| Formula | Space group | System | Functional | Remark | Result | observed |
|---|---|---|---|---|---|---|
| ScPt₄ZnGa₂ | P4/mmm, tetragonal | - | r²SCAN | - | formation enthalpy -0.81 eV per atom | - |
| chalcopyrite Ga₀.₅Al₀.₅P | - | - | r²SCAN | signs depend on the cell's orientation | second-order non-linear optical coefficient d14 27.4 pm/V | - |
| cubic LaSe(100) with a cubic NdHg(100) overlayer | - | - | r²SCAN+rVV10 | - | work of separation W_sep 1.28 J m-2; minimum interfacial distance 2.98 Å; work function difference (film minus the substrate) 0.781 eV | - |
| Ca₆HfO₈ | Fm3̄m, cubic | CB electrons | HSE06 with spin–orbit coupling | - | thermopower at 600 K for a doping level of 1e+18 cm⁻³ -642 μV/K; thermopower at 600 K for a doping level of 1e+19 cm⁻³ -444 μV/K; thermopower at 600 K for a doping level of 1e+20 cm⁻³ -252 μV/K; thermopower at 600 K for a doping level of 1e+21 cm⁻³ -92 μV/K | - |
| Y₃Te₂S | C2/m, monoclinic | - | r²SCAN+rVV10 | - | formation enthalpy -1.79 eV per atom | - |
| ScNi₅P | P4/mmm, tetragonal | - | r²SCAN | - | worst-axis ρ0λ 29.1 ×10⁻¹⁶ Ω m² | - |
| AuAlS₂ | R3̄m, rhombohedral | - | r²SCAN | - | 1D u_rms(Au) at 0 K 0.040 Å; 1D u_rms(Al) at 0 K 0.051 Å; 1D u_rms(S) at 0 K 0.046 Å | - |
| Mg₂PtO₄ | Imma, orthorhombic | - | r²SCAN | - | first-neighbor distance r(Mg–O) 1.94 Å; first-neighbor distance r(Pt–O) 2.03 Å | - |
| Nb₂AuC | P6₃/mmc, hexagonal | - | vdW-DF-cx | - | electronic density of states near the Fermi level (within about 0.2 eV) 0.534 states/eV per atom | - |
| K₄ReO₅(101) | I4, tetragonal | - | r²SCAN | perhaps lowered by a distortion | γ_surf 0.30 J m-2 | - |
| Sb | Pm-3m | - | r²SCAN | - | cell length a 3.094 Å; density 6.827 g/cc; average nearest-neighbor distance 3.094 Å | a = 3.16 Å (diffraction); Sb (R-3m): density = 6.69 g/cm³ (300 K) |
| Mn2FeNi | Pmm2 | at 4 GPa | rev-vdW-DF2 | - | electronic density of states near the Fermi level (within about 0.2 eV) 1.186 states/eV per atom; ⟨vF⟩ 2.192 10⁵ m/s | - |
| YCuTe₂ | P3m1, trigonal | Y-on-Cu antisite defect (Y_Cu) | r²SCAN+rVV10 with HSE06 band edges | further charges may be stable | zero-phonon line for hole capture in charge state +1 0.58 eV; Franck–Condon relaxation energy on hole trapping by the +1 charge state 0.18 eV; average vibrational quantum for hole capture by a center of charge +1 17 meV; lower bound on the Huang–Rhys factor S for hole capture in charge state +1 10.6; ΔEb (classical, nonradiative hole capture, q = +1) 0.23 eV; peak photon energy emitted if hole capture by the +1 charge state is radiative 0.40 eV | - |
| LaPtAl | Pnma, orthorhombic | - | r²SCAN | - | magnitude of the Al quadrupole coupling constant 4.11 MHz; highest zero-field quadrupole resonance frequency of the Al nuclei 1.16 MHz | - |
| SiC (silicon carbide) | Amm2, orthorhombic | (010) surface plane, 15.7 Å thick film | HSE06 | doubtful: it includes the strain energy of another functional's geometry | γ_surf 2.61 J m-2 | SiC (phase not stated): mean surface energy = 2.8 J/m² (ceramic) |
| Y₂Zn₃Ga₄Al | P4̄m2, tetragonal | - | r²SCAN | - | real part of the dielectric function at 633 nm 4.7; ε″(633 nm) 27 | - |